1. CuAu-type AgInS₂: PBE (remark: doubtful: it relaxed to a cell whose proportions differ from the given one's by over 8%) average volume per atom 25.2 A^3/atom [lab value: AgInS2 (R-3m): volume 19.76 Å³/atom (diffraction)]